Simulation summary

| compound | space group | case | measured | method | result |
|---|---|---|---|---|---|
| ordered Ga0.5Al0.5P | P3m1 | - | - | PET-OMAD-S (machine-learned potential) | lowest zone-center optical phonon frequency (negative if imaginary) 82.07 cm⁻¹; mean coefficient of linear thermal expansion at T = 300 K 4.168 ppm/K; basal-plane linear expansion coefficient α⊥ at 300 K 5.322 ppm/K; linear thermal expansion coefficient parallel to the c axis at 300 K 1.859 ppm/K; heat-capacity-weighted average of the mode Grüneisen parameters at 300 K 0.571; CP(T = 300 K) 42.80 J/(mol K) |
| LiYS2 | R-3m | - | - | PET-OMAD-S (machine-learned potential) | lowest zone-center optical phonon frequency (negative if imaginary) 160.9 cm⁻¹; mean coefficient of linear thermal expansion at T = 300 K 21.85 ppm/K; basal-plane linear expansion coefficient α⊥ at 300 K 16.49 ppm/K; linear thermal expansion coefficient parallel to the c axis at 300 K 32.58 ppm/K; heat-capacity-weighted average of the mode Grüneisen parameters at 300 K 1.683; CP(T = 300 K) 94.88 J/(mol K) |
| SrSn | Cmcm | - | - | PET-OMAD-S (machine-learned potential) | lowest zone-center optical phonon frequency (negative if imaginary) 54.29 cm⁻¹; mean coefficient of linear thermal expansion at T = 300 K 18.25 ppm/K; heat-capacity-weighted average of the mode Grüneisen parameters at 300 K 1.508; CP(T = 300 K) 50.16 J/(mol K); entropy at 298.15 K 92.80 J/(mol K) |
| Mo3Ag | Pm-3m | - | - | PBEsol | lowest zone-center optical phonon frequency (negative if imaginary) 159.0 cm⁻¹; mean coefficient of linear thermal expansion at T = 300 K 7.611 ppm/K; heat-capacity-weighted average of the mode Grüneisen parameters at 300 K 2.160; CP(T = 300 K) 97.32 J/(mol K); entropy at 298.15 K 129.80 J/(mol K) |
| inverse perovskite Ba3PbO | - | - | - | PBEsol | lowest zone-center optical phonon frequency (negative if imaginary) 40.79 cm⁻¹; mean coefficient of linear thermal expansion at T = 300 K 15.85 ppm/K; heat-capacity-weighted average of the mode Grüneisen parameters at 300 K 1.506; CP(T = 300 K) 123.85 J/(mol K); entropy at 298.15 K 246.40 J/(mol K) |
| tetragonal germanium oxide (GeO2) | - | - | linear thermal expansion coefficient 4.51 10⁻⁶/K (tetragonal, 300 K, directional average), linear thermal expansion coefficient 7.01 10⁻⁶/K (tetragonal, in the basal plane, 300 K), linear thermal expansion coefficient 1.61 10⁻⁶/K (tetragonal, along c, 300 K), Grüneisen parameter 1.166 (rutile, 293 K, thermal, from Hill average bulk modulus, ultrasonic pulse), heat capacity 50.166 J/(mol K) (crII, 298.15 K) | PBEsol | lowest zone-center optical phonon frequency (negative if imaginary) 150.8 cm⁻¹; mean coefficient of linear thermal expansion at T = 300 K 5.471 ppm/K; basal-plane linear expansion coefficient α⊥ at 300 K 6.879 ppm/K; linear thermal expansion coefficient parallel to the c axis at 300 K 2.656 ppm/K; heat-capacity-weighted average of the mode Grüneisen parameters at 300 K 1.196; CP(T = 300 K) 52.35 J/(mol K) |
| AuPd2In | P-3m1 | - | - | PET-OMAD-S (machine-learned potential) | lowest zone-center optical phonon frequency (negative if imaginary) 66.28 cm⁻¹; mean coefficient of linear thermal expansion at T = 300 K 15.33 ppm/K; basal-plane linear expansion coefficient α⊥ at 300 K 25.88 ppm/K; linear thermal expansion coefficient parallel to the c axis at 300 K -5.765 ppm/K; heat-capacity-weighted average of the mode Grüneisen parameters at 300 K 2.618; CP(T = 300 K) 100.20 J/(mol K) |
| half-Heusler ScAuSn | - | - | - | PBEsol | lowest zone-center optical phonon frequency (negative if imaginary) 153.0 cm⁻¹; mean coefficient of linear thermal expansion at T = 300 K 9.864 ppm/K; heat-capacity-weighted average of the mode Grüneisen parameters at 300 K 1.686; CP(T = 300 K) 72.39 J/(mol K); entropy at 298.15 K 109.59 J/(mol K) |
| tantalum monophosphide (TaP) | I4_1md | at 8 GPa | - | PET-OMAD-S (machine-learned potential) | lowest zone-center optical phonon frequency (negative if imaginary) 142.4 cm⁻¹; mean coefficient of linear thermal expansion at T = 300 K 5.340 ppm/K; heat-capacity-weighted average of the mode Grüneisen parameters at 300 K 1.577; CP(T = 300 K) 42.96 J/(mol K); entropy at 298.15 K 47.68 J/(mol K) |
| Ni3S2 | R32 | - | heat capacity 117.7 J/(mol K) (single crystal, 298 K), standard entropy 32 cal/(mol K) (298 K, includes extrapolation below 51 K, low-temperature calorimetry) | PET-OMAD-S (machine-learned potential) | lowest zone-center optical phonon frequency (negative if imaginary) 176.7 cm⁻¹; mean coefficient of linear thermal expansion at T = 300 K 10.10 ppm/K; heat-capacity-weighted average of the mode Grüneisen parameters at 300 K 1.506; CP(T = 300 K) 111.60 J/(mol K); entropy at 298.15 K 120.90 J/(mol K) |
| Cd3SnS4 | P4/mmm | - | - | PET-OMAD-S (machine-learned potential) | lowest zone-center optical phonon frequency (negative if imaginary) 41.95 cm⁻¹; mean coefficient of linear thermal expansion at T = 300 K 18.31 ppm/K; basal-plane linear expansion coefficient α⊥ at 300 K 18.63 ppm/K; linear thermal expansion coefficient parallel to the c axis at 300 K 17.67 ppm/K; heat-capacity-weighted average of the mode Grüneisen parameters at 300 K 2.043; CP(T = 300 K) 197.84 J/(mol K) |
| Al3SbAs2 | I-4m2 | - | - | PBEsol | lowest zone-center optical phonon frequency (negative if imaginary) 67.30 cm⁻¹; mean coefficient of linear thermal expansion at T = 300 K 4.010 ppm/K; heat-capacity-weighted average of the mode Grüneisen parameters at 300 K 0.523; CP(T = 300 K) 134.46 J/(mol K); entropy at 298.15 K 178.32 J/(mol K) |
| InAl3Sb4 | R3m | - | - | PBEsol | lowest zone-center optical phonon frequency (negative if imaginary) 32.06 cm⁻¹; mean coefficient of linear thermal expansion at T = 300 K 4.396 ppm/K; heat-capacity-weighted average of the mode Grüneisen parameters at 300 K 0.531; CP(T = 300 K) 185.84 J/(mol K); entropy at 298.15 K 286.80 J/(mol K) |
| ScAlN2 | R-3m | - | - | PBEsol | lowest zone-center optical phonon frequency (negative if imaginary) 217.2 cm⁻¹; mean coefficient of linear thermal expansion at T = 300 K 7.678 ppm/K; basal-plane linear expansion coefficient α⊥ at 300 K 7.505 ppm/K; linear thermal expansion coefficient parallel to the c axis at 300 K 8.026 ppm/K; heat-capacity-weighted average of the mode Grüneisen parameters at 300 K 1.769; CP(T = 300 K) 72.16 J/(mol K) |
| hcp Y | P63/mmc | - | linear thermal expansion coefficient 10.6 10⁻⁶/K (hcp, 298 K), Grüneisen parameter 0.89, heat capacity 26.4 J/(mol K) (hcp, 293 K), standard entropy 10.62 cal/(mol K) (SOL-A, 298 K) | PBEsol | lowest zone-center optical phonon frequency (negative if imaginary) 89.57 cm⁻¹; mean coefficient of linear thermal expansion at T = 300 K 7.170 ppm/K; heat-capacity-weighted average of the mode Grüneisen parameters at 300 K 0.667; CP(T = 300 K) 25.75 J/(mol K); entropy at 298.15 K 44.48 J/(mol K) |
| wurtzite magnesium telluride (MgTe) | - | - | standard entropy 74.5 J/(mol K) (hexagonal, 298 K) | PBEsol | lowest zone-center optical phonon frequency (negative if imaginary) 36.45 cm⁻¹; mean coefficient of linear thermal expansion at T = 300 K 3.059 ppm/K; basal-plane linear expansion coefficient α⊥ at 300 K 4.389 ppm/K; heat-capacity-weighted average of the mode Grüneisen parameters at 300 K 0.285; CP(T = 300 K) 47.02 J/(mol K); entropy at 298.15 K 78.28 J/(mol K) |
| HgZnS2 | P3m1 | - | - | PET-OMAD-S (machine-learned potential) | lowest zone-center optical phonon frequency (negative if imaginary) 40.01 cm⁻¹; mean coefficient of linear thermal expansion at T = 300 K 4.298 ppm/K; basal-plane linear expansion coefficient α⊥ at 300 K 4.685 ppm/K; linear thermal expansion coefficient parallel to the c axis at 300 K 3.524 ppm/K; heat-capacity-weighted average of the mode Grüneisen parameters at 300 K 0.478; CP(T = 300 K) 92.52 J/(mol K) |
| 2H-germanium (Ge) | - | - | Ge (Fd-3m): Grüneisen parameter 0.72 (298 K); Ge (diamond (A4), Fd-3m): linear thermal expansion coefficient 6 10⁻⁶/K (mean value); Ge (diamond, Fd-3m): linear thermal expansion coefficient 5.9 10⁻⁶/K, linear thermal expansion coefficient 6 10⁻⁶/K (298 K), heat capacity 22.5 J/(mol K) (273 to 373 K) | PET-OMAD-S (machine-learned potential) | lowest zone-center optical phonon frequency (negative if imaginary) 59.31 cm⁻¹; mean coefficient of linear thermal expansion at T = 300 K 12.86 ppm/K; basal-plane linear expansion coefficient α⊥ at 300 K 16.44 ppm/K; linear thermal expansion coefficient parallel to the c axis at 300 K 5.708 ppm/K; heat-capacity-weighted average of the mode Grüneisen parameters at 300 K 1.377; CP(T = 300 K) 23.57 J/(mol K) |
| TiMo3 | Cmmm | - | - | PBEsol | lowest zone-center optical phonon frequency (negative if imaginary) 110.5 cm⁻¹; mean coefficient of linear thermal expansion at T = 300 K 5.730 ppm/K; heat-capacity-weighted average of the mode Grüneisen parameters at 300 K 1.550; CP(T = 300 K) 95.36 J/(mol K); entropy at 298.15 K 114.36 J/(mol K) |
| AlB2-type hafnium diboride (HfB2) | P6/mmm | - | linear thermal expansion coefficient 5.7 10⁻⁶/K, linear thermal expansion coefficient 5.2 10⁻⁶/K (in the basal plane, 300 K, high-temperature X-ray powder diffraction), linear thermal expansion coefficient 6 10⁻⁶/K (along c, 300 K, high-temperature X-ray powder diffraction), heat capacity 49.45 J/(mol K) (AlB2 type) | PBE | lowest zone-center optical phonon frequency (negative if imaginary) 438.1 cm⁻¹; mean coefficient of linear thermal expansion at T = 300 K 5.010 ppm/K; basal-plane linear expansion coefficient α⊥ at 300 K 4.270 ppm/K; linear thermal expansion coefficient parallel to the c axis at 300 K 6.491 ppm/K; heat-capacity-weighted average of the mode Grüneisen parameters at 300 K 1.397; CP(T = 300 K) 49.14 J/(mol K) |
| Al3Ag | P4/mmm | - | - | PET-OMAD-S (machine-learned potential) | lowest zone-center optical phonon frequency (negative if imaginary) 79.46 cm⁻¹; mean coefficient of linear thermal expansion at T = 300 K 19.96 ppm/K; basal-plane linear expansion coefficient α⊥ at 300 K 21.98 ppm/K; linear thermal expansion coefficient parallel to the c axis at 300 K 15.93 ppm/K; heat-capacity-weighted average of the mode Grüneisen parameters at 300 K 2.264; CP(T = 300 K) 96.52 J/(mol K) |
| L12 AgPt3 | - | - | - | PBEsol | lowest zone-center optical phonon frequency (negative if imaginary) 125.0 cm⁻¹; mean coefficient of linear thermal expansion at T = 300 K 9.346 ppm/K; heat-capacity-weighted average of the mode Grüneisen parameters at 300 K 2.522; CP(T = 300 K) 100.76 J/(mol K); entropy at 298.15 K 157.28 J/(mol K) |
| CdMgSe2 | R3m | - | - | PET-OMAD-S (machine-learned potential) | lowest zone-center optical phonon frequency (negative if imaginary) 38.24 cm⁻¹; mean coefficient of linear thermal expansion at T = 300 K 4.800 ppm/K; heat-capacity-weighted average of the mode Grüneisen parameters at 300 K 0.490; CP(T = 300 K) 94.60 J/(mol K); entropy at 298.15 K 154.52 J/(mol K) |
| AlBP2 | R3m | - | - | PET-OMAD-S (machine-learned potential) | lowest zone-center optical phonon frequency (negative if imaginary) 132.2 cm⁻¹; mean coefficient of linear thermal expansion at T = 300 K 3.798 ppm/K; basal-plane linear expansion coefficient α⊥ at 300 K 6.312 ppm/K; linear thermal expansion coefficient parallel to the c axis at 300 K -1.230 ppm/K; heat-capacity-weighted average of the mode Grüneisen parameters at 300 K 0.594; CP(T = 300 K) 74.92 J/(mol K) |
| NbRuSi | F-43m | - | - | PBEsol | lowest zone-center optical phonon frequency (negative if imaginary) 203.2 cm⁻¹; mean coefficient of linear thermal expansion at T = 300 K 6.521 ppm/K; heat-capacity-weighted average of the mode Grüneisen parameters at 300 K 1.655; CP(T = 300 K) 71.73 J/(mol K); entropy at 298.15 K 88.65 J/(mol K) |
| 1T-palladium ditelluride (PdTe2) | - | - | linear thermal expansion coefficient 12 10⁻⁶/K (Cd(OH)2 (C6) type, along a, 293 to 847 K, high-temperature X-ray diffraction), heat capacity 76.6 J/(mol K) (merenskyite, 298.15 K), standard entropy 30.25 cal/(mol K) (298 K) | PET-OMAD-S (machine-learned potential) | lowest zone-center optical phonon frequency (negative if imaginary) 70.79 cm⁻¹; mean coefficient of linear thermal expansion at T = 300 K 13.16 ppm/K; heat-capacity-weighted average of the mode Grüneisen parameters at 300 K 1.744; CP(T = 300 K) 74.16 J/(mol K); entropy at 298.15 K 125.43 J/(mol K) |
| fcc scandium(II) hydride (ScH2) | - | - | - | PBEsol | lowest zone-center optical phonon frequency (negative if imaginary) 1024 cm⁻¹; mean coefficient of linear thermal expansion at T = 300 K 6.096 ppm/K; heat-capacity-weighted average of the mode Grüneisen parameters at 300 K 0.991; CP(T = 300 K) 30.39 J/(mol K); entropy at 298.15 K 28.089 J/(mol K) |
| antifluorite Na2Se | Fm-3m | - | - | PBEsol | lowest zone-center optical phonon frequency (negative if imaginary) 158.5 cm⁻¹; mean coefficient of linear thermal expansion at T = 300 K 26.85 ppm/K; heat-capacity-weighted average of the mode Grüneisen parameters at 300 K 1.328; CP(T = 300 K) 74.19 J/(mol K); entropy at 298.15 K 111.51 J/(mol K) |
| full-Heusler NbNi2Ga | - | - | - | PBEsol | lowest zone-center optical phonon frequency (negative if imaginary) 127.6 cm⁻¹; mean coefficient of linear thermal expansion at T = 300 K 13.39 ppm/K; heat-capacity-weighted average of the mode Grüneisen parameters at 300 K 2.647; CP(T = 300 K) 99.68 J/(mol K); entropy at 298.15 K 148.92 J/(mol K) |
| wurtzite cadmium(II) sulfide (CdS) | - | - | linear thermal expansion coefficient 4.2 10⁻⁶/K (300 to 343 K), Grüneisen parameter 0.49 (298 K), heat capacity 48.7 J/(mol K) (298 K), standard entropy 71 J/(mol K) (wurtzite, 298 K) | PET-OMAD-S (machine-learned potential) | lowest zone-center optical phonon frequency (negative if imaginary) 41.04 cm⁻¹; mean coefficient of linear thermal expansion at T = 300 K 3.799 ppm/K; heat-capacity-weighted average of the mode Grüneisen parameters at 300 K 0.441; CP(T = 300 K) 46.42 J/(mol K); entropy at 298.15 K 73.06 J/(mol K) |
| CaAlSiH | P3m1 | - | - | PET-OMAD-S (machine-learned potential) | lowest zone-center optical phonon frequency (negative if imaginary) 183.3 cm⁻¹; mean coefficient of linear thermal expansion at T = 300 K 17.68 ppm/K; basal-plane linear expansion coefficient α⊥ at 300 K 6.347 ppm/K; linear thermal expansion coefficient parallel to the c axis at 300 K 40.34 ppm/K; heat-capacity-weighted average of the mode Grüneisen parameters at 300 K 1.407; CP(T = 300 K) 75.04 J/(mol K) |
| bromellite (beryllia) (BeO) | - | at 6 GPa | BeO (P63mc) at ambient pressure: linear thermal expansion coefficient 6.8 10⁻⁶/K (298 to 573 K, ceramic of 2.80 g/cm3), linear thermal expansion coefficient 8.5 10⁻⁶/K (in the basal plane, 301 to 1022 K), linear thermal expansion coefficient 6.7 10⁻⁶/K (along c, 301 to 747 K), Grüneisen parameter 1.19 (298 K), heat capacity 26.26 J/(mol K) | PET-OMAD-S (machine-learned potential) | lowest zone-center optical phonon frequency (negative if imaginary) 301.6 cm⁻¹; mean coefficient of linear thermal expansion at T = 300 K 4.113 ppm/K; basal-plane linear expansion coefficient α⊥ at 300 K 5.186 ppm/K; linear thermal expansion coefficient parallel to the c axis at 300 K 1.965 ppm/K; heat-capacity-weighted average of the mode Grüneisen parameters at 300 K 0.921; CP(T = 300 K) 25.56 J/(mol K) |